ordered Mg₀.₅Zn₀.₅Ag (space group P4/mmm, no. 123) by HISS => cell volume per atom 17.1 Å3/atom; vs experiment: Mg0.5Zn0.5Ag (Fm-3m): volume 16.78 Å³/atom (diffraction)
strontium platinum silicide Sr₂Pt₄Si₃ (space group I-4m2, no. 119), biaxially strained by -1% in the (100) plane by DFT (PBEsol) => cell volume per atom 18.9 Å3/atom
ordered CaSi₀.₅Ge₀.₅O₃ (space group Fm-3m, no. 225), 1/1 superlattice by rigid-ion Morse (force field) => cell volume per atom 10.1 Å3/atom
TlLiCa3O4 (space group Cm) by DFT (PBEsol) => cell volume per atom 16.0 Å3/atom
AgAu (space group I41/amd) by r2SCAN meta-GGA => cell volume per atom 17.4 Å3/atom
CaNb2O6 (space group Pbcn) by r2SCAN meta-GGA => cell volume per atom 12.6 Å3/atom; vs experiment: volume 12.41 Å³/atom (diffraction)
ordered PbS₀.₂₅Se₀.₂₅Te₀.₅ (space group Imma, no. 74), Imma atomic arrangement with 62% mixed pairs by HSE06 hybrid DFT => cell volume per atom 31.4 Å3/atom
Sc₅Mg₂Rh₂Pt intermetallic (space group P4/mbm, no. 127) by r2SCAN meta-GGA => cell volume per atom 20.4 Å3/atom
Nd2InGe2 (space group P4/mbm) by r2SCAN meta-GGA => cell volume per atom 24.8 Å3/atom; vs experiment: volume 24.30 Å³/atom (diffraction)
CsCuK₄O₂Se (space group P4/mmm, no. 123), uniaxial strain ∥ [001]: -1.5% by PBEsol+D3 => cell volume per atom 27.9 Å3/atom
hafnium zirconium selenide HfZr₅Se₆ (space group P-62m, no. 189) by DFT (PBEsol) => cell volume per atom 21.9 Å3/atom
CsCuCmS₃ (space group Cmcm, no. 63) by r²SCAN+rVV10 => cell volume per atom 26.3 Å3/atom